Calculated properties

| Compound | Symmetry | Case | experiment | Theory | Remark | Result |
|---|---|---|---|---|---|---|
| LiV(HPO4)2 | P21212 | - | - | r²SCAN+U | - | magnetic moment per atom 0.14 μB/atom |
| amorphous Sb52S48 | - | - | - | r²SCAN with HSE06's shift | a learned potential made the glass; this method failed a lab check: Tauc gap, between like materials | computed Tauc optical gap 0.938 eV |
| intermetallic BaMg$_2$Au$_3$ | Cmcm | - | - | r2SCAN | - | reflectivity for light of wavelength 450 nm 57 %; reflectivity for light of wavelength 550 nm 61 %; reflectivity for light of wavelength 633 nm 65 %; reflectivity for light of wavelength 650 nm 65 % |
| SnO2 | Cc | - | SnO2 (rutile, P42/mnm): band gap = 3.5 eV | HSE06 | - | computed VBM–CBM gap 4.02 eV |
| magnesium gallium germanide (Mg$_8$Ga$_3$Ge$_2$) | Cmmm | - | - | r2SCAN | - | ε$_2$^inter(0.5 eV) 43; ε$_2$^inter(0.75 eV) 21; ε$_2$^inter(1 eV) 28; ε$_2$^inter(1.25 eV) 27; ε$_2$^inter(1.5 eV) 26; ε$_2$^inter(2 eV) 29 |
| scheelite-type lithium gadolinium double molybdate | I$\bar{4}$ | - | - | r²SCAN+U | - | V/N 12.4 Å³ per atom |
| titanium vanadium antimonide (TiV$_2$Sb) | Ama2 | - | - | r2SCAN | - | Sb quadrupolar coupling constant C$_Q$ (absolute value) 33.8 MHz; highest Sb NQR frequency 9.57 MHz |
| V2Cr2C3 | C2/m | - | - | r2SCAN | - | log-log slope of magnetic moment versus volume 2.33; hydrostatic bulk modulus 197 GPa |
| intermetallic AlCo$_2$Ni | P4/mmm | - | - | optB88-vdW | - | magnetic moment per atom 0.65 μB/atom |
| Cu$_2$PdS$_4$Si | I$\bar{4}$2m | - | - | r2SCAN | - | volume-specific absorption cross-section σ$_{abs}$/V of a small sphere in H₂O (400–700 nm) 8.1 μm²/μm³; volume-specific absorption cross-section σ$_{abs}$/V of a small sphere in H₂O (700–1350 nm) 20 μm²/μm³ |
| copper cadmium fluoride (CuCd$_2$F$_8$) | C2/m | - | - | r2SCAN | - | average Bader volume of Cu 6.5 Å³; average Bader volume of Cd 13.1 Å³; average Bader volume of F 12.9 Å³ |
| ScVO2(SeO3)2 | P21/c | Mo on V's site | - | r²SCAN with HSE06 band edges | - | unpaired electron count at charge +1 0.00; unpaired electron count at charge 0 1; unpaired electron count at charge -1 0.00 |
| intermetallic TaCu$_2$Al | P4/mmm | on the lattice of TaRh2Al | - | r2SCAN | - | lowest q = 0 optical phonon frequency ν$_{opt}$ (minus sign if imaginary) 124.3 1/cm |
| chalcopyrite copper aluminium disulphide | - | Gd$_\text{Cu}$ defect, in the growth that favours it most | - | r²SCAN with HSE06 band edges | - | midgap formation energy 3.24 eV |
| lead monoselenide (PbSe) | P4/nmm | - | - | r²SCAN+rVV10 | - | lowest q = 0 optical phonon frequency ν$_{opt}$ (minus sign if imaginary) 49.73 1/cm |
| a-Zr$_{0.81}$Al$_{0.13}$La$_{0.06}$O$_{1.905}$ | - | - | - | r²SCAN+rVV10 | a learned potential made the glass | density (d) 5.393 g cm⁻³; tensile modulus 140.255 GPa; cation coordination number (mean) 6.395; average bond distance 2.133 Å; formation energy per atom -3.635 eV/atom |
| magnesium nickel silicide (MgNi$_3$Si$_6$) | R$\bar{3}$m | - | - | r2SCAN | - | temperature coefficient of resistivity at 300 K 0.41 % per K; volume resistivity at 77 K 0.84 μΩ-cm; lowest 8 nm nanowire resistivity among the three axes at 300 K 22 μΩ-cm; electronic mean free path λ at T = 300 K weighted by contribution to the current 18 nm; Drude momentum relaxation time at 300 K 18 fs; electronic thermal conductivity from the Wiedemann–Franz law at 300 K 78 W/(m·K) |
| C$_4$H$_7$Cl$_3$O | P2$_1$/c | - | - | r²SCAN+rVV10 shifted to the HSE06 gap | - | refractive index at 589 nm for light polarized along b 1.53; refractive index at 589 nm for light polarized almost perpendicular to the bc plane 1.64; n at 589 nm along the indicatrix axis 6° from the crystallographic c axis 1.70 |
| FrNa5P2 | Immm | - | - | r²SCAN+rVV10 | - | hole eff. mass (a direction) 0.65 m_e; hole eff. mass (b direction) 1.9 m_e; hole effective mass along c 11 m_e |
| dialuminum triselenide (Al$_2$Se$_3$) | I4$_1$md | - | Al2Se3 (defect wurtzite, P63mc): density = 3.91 g/cm³ | r²SCAN+rVV10 | - | shear modulus μ 18.4 GPa; tensile modulus 45.7 GPa; lateral contraction ratio ν 0.24; theoretical density 3.55 g cm⁻³; hydrostatic bulk modulus 29.0 GPa; universal elastic anisotropy (A$_U$) 1.4 |
| orthorhombic OsB2 | Pmmn | - | - | r2SCAN | - | formation enthalpy -0.23 eV/atom |
| intermetallic NbRhIrZn | F$\bar{4}$3m | - | - | r2SCAN | - | magnetic moment per atom 0.18 μB/atom |
| CuRh2Pt | I-4m2 | - | - | r2SCAN | - | computed VBM–CBM gap 0.00 eV |
| tin silicide (SnSi$_7$) | P3m1 | - | - | r2SCAN | - | lowest q = 0 optical phonon frequency ν$_{opt}$ (minus sign if imaginary) 62.55 1/cm; lattice thermal conductivity at 300 K, averaged over x, y and z 50.15 W/(m·K); lattice contribution to the thermal conductivity normal to the c axis at 300 K 65.03 W/(m·K); isotropic average of the lattice thermal conductivity tensor at 300 K in the absence of isotopic disorder 55.16 W/(m·K) |
| As$_2$HKO$_6$ | P2$_1$/c | - | - | r2SCAN | - | static relative permittivity 6.6 |
| Cs2BeSe2 | Cmmm | - | - | HSE06 | - | computed smallest valence-to-conduction band separation at the same k-point 3.67 eV; computed E$_g$ (with SOC) 3.65 eV |
| body-centered cubic Mo(110)/cubic HoTl(110) junction | - | - | - | r²SCAN+rVV10 | - | W$_{sep}$ 3.22 J/m2; shortest interfacial contact distance 2.73 Å; CPD 1.09 eV |
| MgGa2Se4 | P-42m | - | MgGa2Se4 (defect chalcopyrite-like, tetragonal, I-4): band gap = 2.96 eV (powder, 300 K, UV-Vis-NIR diffuse reflectance) | MS2 | - | computed VBM–CBM gap 1.71 eV |
| intermetallic Nb$_3$W$_2$Mo$_4$ | P$\bar{3}$m1 | - | - | MACE-MPA-0 (machine-learned potential) | without LO-TO splitting | highest phonon wavenumber at q = 0 (without LO–TO splitting) 253 1/cm |
| AsGeW | C2/m | - | - | r2SCAN | - | L* value 74; colour parameter a* -2; b* -1; C* (CIELAB color) 2 |
| chalcopyrite copper gallium ditelluride | - | on the r2SCAN+rVV10 structure | band gap = 1.23 eV (chalcopyrite) | r²SCAN0 | - | computed VBM–CBM gap 2.24 eV |
| magnesium gallium aluminum oxide (Mg$_2$Ga$_3$AlO$_8$) | R3m | V$_\text{O}^{×}$ defect (next to 2 Ga and 2 Mg), 28-atom cell, from the pure elements | - | SevenNet-l3i5 (machine-learned potential) | - | defect formation energy 5.47 eV |